First-principles data

With r2SCAN, we obtain for fcc aluminium (Al) a hull distance of 0.0 meV/atom, a cohesive energy of the solid of 3.59 eV per atom, a DOS at E$_F$ of 0.37 per eV per atom, a bare electronic specific heat coefficient γ of 0.88 mJ/(mol K²) and a density ρ of 2.82 g/cm3. Measurements on Al (Fm-3m) find a cohesive energy of 329.7 kJ/mol, a Sommerfeld coefficient of 1.35 mJ/(mol K²) (from the low-temperature heat capacity) and a density of 2.699 g/cm³ (nominal density).

With r2SCAN, we obtain for CaFeAl$_{11}$ (space group C2/m) a hull distance of 39 meV/atom, a cohesive energy of the solid of 3.68 eV per atom, a DOS at E$_F$ of 0.41 per eV per atom, a bare electronic specific heat coefficient γ of 12.5 mJ/(mol K²) and a density ρ of 3.01 g/cm3.

With r2SCAN, we obtain for Hf$_2$TiNi$_3$PdAs$_4$ (space group Pm) a hull distance of 16 meV/atom, a cohesive energy of the solid of 5.05 eV per atom, a DOS at E$_F$ of 0.13 per eV per atom, a bare electronic specific heat coefficient γ of 3.4 mJ/(mol K²), a density ρ of 9.43 g/cm3 and a ΔH$_f$ (incl. SOC) of -0.784 eV per atom.

With r2SCAN, we obtain for Ti$_5$Al$_2$C$_2$N (space group R$\bar{3}$m) a hull distance of 7 meV/atom, a cohesive energy of the solid of 6.10 eV per atom, a DOS at E$_F$ of 0.41 per eV per atom, a bare electronic specific heat coefficient γ of 9.6 mJ/(mol K²) and a density ρ of 4.28 g/cm3.

Calculations on V$_6$Ga$_2$C (space group I4/mmm) with r2SCAN yield a hull distance of 62 meV/atom, a cohesive energy of the solid of 4.93 eV per atom, a DOS at E$_F$ of 0.42 per eV per atom, a bare electronic specific heat coefficient γ of 9.00 mJ/(mol K²) and a density ρ of 6.59 g/cm3.

With r2SCAN, we obtain for Hf$_4$GaAlC$_2$ (space group P$\bar{6}$m2) a hull distance of 27 meV/atom, a cohesive energy of the solid of 6.70 eV per atom, a DOS at E$_F$ of 0.27 per eV per atom, a bare electronic specific heat coefficient γ of 5.12 mJ/(mol K²), a density ρ of 10.58 g/cm3 and a ΔH$_f$ (incl. SOC) of -0.810 eV per atom.

With r2SCAN, we obtain for Ti$_8$Al$_3$ (space group C2/m) a hull distance of 34 meV/atom, a cohesive energy of the solid of 4.66 eV per atom, a DOS at E$_F$ of 0.68 per eV per atom, a bare electronic specific heat coefficient γ of 17.7 mJ/(mol K²) and a density ρ of 4.18 g/cm3.

Calculations on Pd8PtZn2 (space group C2/m) with r2SCAN yield a hull distance of 13 meV/atom, a cohesive energy of the solid of 4.03 eV per atom, a DOS at E$_F$ of 1.08 per eV per atom, a bare electronic specific heat coefficient γ of 27.9 mJ/(mol K²), a density ρ of 12.13 g/cm3 and a ΔH$_f$ (incl. SOC) of -0.261 eV per atom.

With r2SCAN, we obtain for W$_2$Rh (space group I4/mmm) a hull distance of 110 meV/atom, a cohesive energy of the solid of 7.15 eV per atom, a DOS at E$_F$ of 0.35 per eV per atom, a bare electronic specific heat coefficient γ of 2.49 mJ/(mol K²), a density ρ of 17.23 g/cm3 and a ΔH$_f$ (incl. SOC) of -0.015 eV per atom.

Calculations on TbFeSi (space group P4/nmm) with r2SCAN yield a hull distance of 53 meV/atom, a DOS at E$_F$ of 0.77 per eV per atom, a bare electronic specific heat coefficient γ of 5.43 mJ/(mol K²), a density ρ of 7.37 g/cm3 and a net moment of the non-4f electrons of 0.00 μB per formula unit.

Calculations on Sc$_5$Ag$_3$ (space group P4/mmm) with r2SCAN yield a hull distance of 25 meV/atom, a cohesive energy of the solid of 3.78 eV per atom, a DOS at E$_F$ of 0.68 per eV per atom, a bare electronic specific heat coefficient γ of 12.88 mJ/(mol K²) and a density ρ of 5.37 g/cm3.

With r2SCAN+rVV10, we obtain for LaZnSbS (space group R$\bar{3}$m) a hull distance of 66 meV/atom, a cohesive energy of the solid of 4.27 eV per atom, a DOS at E$_F$ of 0.011 per eV per atom, a bare electronic specific heat coefficient γ of 0.12 mJ/(mol K²), a density ρ of 5.59 g/cm3 and a ΔH$_f$ (incl. SOC) of -1.319 eV per atom.

Calculations on Rb3TlF7 (space group Cm) with r2SCAN yield a hull distance of 77 meV/atom, a cohesive energy of the solid of 3.30 eV per atom, a DOS at E$_F$ of 0.22 per eV per atom, a bare electronic specific heat coefficient γ of 5.6 mJ/(mol K²), a density ρ of 4.45 g/cm3 and a ΔH$_f$ (incl. SOC) of -2.337 eV per atom.

Calculations on V$_4$Mo$_3$Ru (space group P4/mmm) with r2SCAN yield a hull distance of 0.0 meV/atom, a cohesive energy of the solid of 5.47 eV per atom, a DOS at E$_F$ of 0.51 per eV per atom, a bare electronic specific heat coefficient γ of 9.52 mJ/(mol K²) and a density ρ of 8.77 g/cm3.

With r2SCAN, we obtain for CaMg$_3$Zn$_4$ (space group Pmma) a hull distance of 89 meV/atom, a cohesive energy of the solid of 1.74 eV per atom, a DOS at E$_F$ of 0.41 per eV per atom, a bare electronic specific heat coefficient γ of 7.84 mJ/(mol K²) and a density ρ of 3.99 g/cm3.

Calculations on ScZrS$_3$ (space group P2$_1$/m) with r2SCAN yield a hull distance of 70 meV/atom, a cohesive energy of the solid of 5.68 eV per atom, a DOS at E$_F$ of 0.58 per eV per atom, a bare electronic specific heat coefficient γ of 6.80 mJ/(mol K²) and a density ρ of 3.61 g/cm3.

Calculations on Hf$_2$FeP$_2$ (space group P6$_3$/mmc) with r2SCAN yield a hull distance of 137 meV/atom, a cohesive energy of the solid of 5.85 eV per atom, a DOS at E$_F$ of 0.49 per eV per atom, a bare electronic specific heat coefficient γ of 5.75 mJ/(mol K²), a density ρ of 10.12 g/cm3 and a ΔH$_f$ (incl. SOC) of -1.021 eV per atom.

Calculations on Sm$_2$Pt$_6$P$_3$ (space group I4$_1$/amd) with r2SCAN (remark: 4f levels left out) yield a hull distance of 1 meV/atom, a DOS at E$_F$ of 0.47 per eV per atom, a bare electronic specific heat coefficient γ of 12.2 mJ/(mol K²), a density ρ of 13.48 g/cm3 and a ΔH$_f$ (incl. SOC) of -1.068 eV per atom.

Calculations on Ti$_2$Fe$_2$RuIrGa$_2$ (space group P$\bar{4}$m2) with r2SCAN yield a hull distance of 70 meV/atom, a cohesive energy of the solid of 5.25 eV per atom, a DOS at E$_F$ of 0.26 per eV per atom, a bare electronic specific heat coefficient γ of 4.88 mJ/(mol K²), a density ρ of 10.01 g/cm3 and a ΔH$_f$ (incl. SOC) of -0.517 eV per atom.

With r2SCAN, we obtain for Sc$_4$Hf$_3$TiN$_8$ (space group R$\bar{3}$m) a hull distance of 16 meV/atom, a cohesive energy of the solid of 6.98 eV per atom, a DOS at E$_F$ of 0.26 per eV per atom, a bare electronic specific heat coefficient γ of 9.8 mJ/(mol K²), a density ρ of 8.11 g/cm3 and a ΔH$_f$ (incl. SOC) of -2.093 eV per atom.

Calculations on MoNi$_3$Pd$_3$ (space group P6$_3$/m) with r2SCAN yield a hull distance of 66 meV/atom, a cohesive energy of the solid of 4.55 eV per atom, a DOS at E$_F$ of 0.57 per eV per atom, a bare electronic specific heat coefficient γ of 9.31 mJ/(mol K²) and a density ρ of 10.76 g/cm3.

Calculations on La$_2$Rh$_3$Zn (space group R$\bar{3}$m) with r2SCAN yield a hull distance of 0.0 meV/atom, a cohesive energy of the solid of 5.02 eV per atom, a DOS at E$_F$ of 0.49 per eV per atom, a bare electronic specific heat coefficient γ of 6.90 mJ/(mol K²) and a density ρ of 9.54 g/cm3.

Calculations on Mg$_3$Ni$_4$As$_4$ (space group Immm) with r2SCAN yield a hull distance of 62 meV/atom, a cohesive energy of the solid of 3.64 eV per atom, a DOS at E$_F$ of 0.43 per eV per atom, a bare electronic specific heat coefficient γ of 11.0 mJ/(mol K²) and a density ρ of 6.18 g/cm3.

Calculations on Au$_7$In$_2$Bi (space group Cmmm) with r2SCAN yield a hull distance of 77 meV/atom, a cohesive energy of the solid of 3.15 eV per atom, a DOS at E$_F$ of 0.33 per eV per atom, a bare electronic specific heat coefficient γ of 7.8 mJ/(mol K²), a density ρ of 13.53 g/cm3 and a ΔH$_f$ (incl. SOC) of -0.034 eV per atom.